DFT results

C11H18O3 (P21)
functional: r2SCAN+rVV10
hull distance: 136 meV atom⁻¹
cohesive energy: 4.52 eV per atom
ρ_calc: 1.24 g cm⁻³

La3Ga2Al9 (Immm)
functional: DFT (r2SCAN)
reflectance (λ = 450 nm): 64 %
reflectance (λ = 550 nm): 63 %
reflectance (λ = 633 nm): 64 %
reflectance (λ = 650 nm): 64 %

zinc-blende gallium antimonide (F-43m), (Ga_Sb–Zn_Ga) defect complex
functional: hybrid DFT (HSE06)
remark: shallow levels aren't counted
highest stable q: -1 e
minimum stable charge: -2 e

Tl2SnTeO6 (P-31c)
functional: r2SCAN+rVV10
1L electron affinity: 2.57 eV
vertical distance between the top and bottom atoms of a layer: 5.23 angstrom
layer strain upon isolation from the bulk: -0.4 %
interlayer d-spacing of the bulk: 6.94 angstrom
nearest atom-pair distance across the interlayer gap: 3.53 angstrom

RbAmO2 (P63/mmc)
functional: DFT (r2SCAN)
reflectance (λ = 450 nm): 14 %
reflectance (λ = 550 nm): 15 %
reflectance (λ = 633 nm): 15 %
reflectance (λ = 650 nm): 14 %

Co3Ru (I4/mmm), 99Ru Mössbauer spectrum
functional: DFT (r2SCAN)
isomer shift at Ru nuclei with respect to a metallic Ru absorber: -0.13 mm/s
signed quadrupole coupling constant (QCC) of Ru: -0.07 mm/s
Vzz at the Ru nucleus: -0.85 ×10²¹ V/m²
EFG asymmetry parameter η at the Ru site: 0.00

Ba3Zn4Al2 (C2/m)
functional: DFT (r2SCAN)
formation energy per atom: -0.25 eV per atom

KNaGdNbO5 (P4/nmm), at 300 kelvin
functional: DFT (r2SCAN)
median mean free path of heat carriers: 18 nm
κ-weighted median phonon speed: 2.5 km/s
median lifetime of heat-carrying phonons: 6.8 ps

RuSb2Te (Immm)
functional: hybrid DFT (HSE06)
bandgap calculated with spin–orbit coupling (SOC): 0.00 eV
experiment: RuSb2Te (skutterudite, Im-3): band gap 1.2 eV

Cs3Ce2PuSe6 (C2/m)
functional: hybrid DFT (HSE06)
calculated smallest valence-to-conduction band separation at the same k-point: 2.66 eV

anatase TiO2 (I41/amd), potassium dopant on a titanium site
functional: r2SCAN with HSE06 band edges
N_unpaired (q = +3): 0.00
N_unpaired (q = +2): 1
N_unpaired (q = +1): 0.00
N_unpaired (q = -1): 0.00
N_unpaired (q = -3): 0.00

LaRuSn2 (Cmcm)
functional: DFT (r2SCAN)
44 component of the elastic stiffness tensor in Voigt notation: 44.2 GPa
55 component of the elastic stiffness tensor in Voigt notation: 76.3 GPa
66 component of the elastic stiffness tensor in Voigt notation: 32.6 GPa

Li4Tl2Al2Se3S5 (P1)
functional: PET-MAD-S 1.6+D3(BJ) (machine-learned potential)
formation energy per atom: -1.12 eV per atom

BeGeSb2 (I-42d)
functional: r2SCAN+rVV10 and r2SCAN
maximum squared thickness-shear coupling factor: 0.0 %
maximum effective transverse piezoelectric coefficient e31,f: 0.06 C/m2
max. energy harvesting FoM: 0 GPa

CaNb2O6 (calcium metaniobate) (P-3)
functional: DFT (r2SCAN)
remark: without LO-TO splitting
top zone-centre optical mode: 775 1/cm
experiment: CaNb2O6 (Pbcn): highest zone-centre phonon 904 cm⁻¹ (powder, FT-Raman at room temperature)

monoclinic LaTaO4 (P21/c), Co on Ta's site
functional: r2SCAN with HSE06 band edges
0–0 transition energy for hole capture starting from charge state -3: 2.85 eV
reorganization energy for hole capture by the q = -3 defect: 0.87 eV
mean phonon energy of the q → q + 1 hole-capture transition with q = -3: 67 meV
lower bound to the Huang-Rhys S factor for hole capture at a centre in charge state -3: 13.1
classical hole capture barrier from the configuration coordinate diagram (initial charge -3): 1.12 eV
emission peak energy for radiative hole capture in charge state -3: 1.97 eV